DFT results

| Crystal | Symmetry | Case | Theory | Remark | Result | measured |
|---|---|---|---|---|---|---|
| ferroelectric sodium nitrite | - | -0.5% biaxial strain parallel to (010) | LDA | - | mean electron effective mass 2.43 electron masses | - |
| HfTaNb$_2$N$_4$(11$\bar{2}$0) surface | P3m1 | slab thickness = 7.5 Å | PBE | - | surface energy 2.43 J/m² | - |
| Li$_2$Au$_3$Zn$_2$ | I2$_1$3 | - | PBE | - | theoretical band gap 0.00 eV | - |
| Na$_3$LiPd$_2$H$_9$ | P$\bar{3}$m1 | - | r²SCAN | - | net magnetic moment 0.00 μB per atom | - |
| antifluorite lithium selenide | Fm$\bar{3}$m | external pressure of 6 GPa | vdW-DF-cx | - | volume 15.9 Å³ per atom | Li2Se (Fm-3m) at ambient pressure: volume 18.05 Å³/atom (diffraction) |
| GaAl3N4 | I-42m | - | GLLB-SC | doubtful | hole mass (harmonic mean over directions) 0.684 m_e | - |
| PdPt$_2$CuZn$_2$ | P4/mmm | - | r²SCAN | - | volume 13.8 Å³ per atom | - |
| AlB2-type NbB2 | P6/mmm | at 8 GPa | rev-vdW-DF2 | - | density of states within about 0.2 eV of the Fermi level 0.333 states/eV per atom; mean Fermi velocity 8.394 10⁵ m/s | - |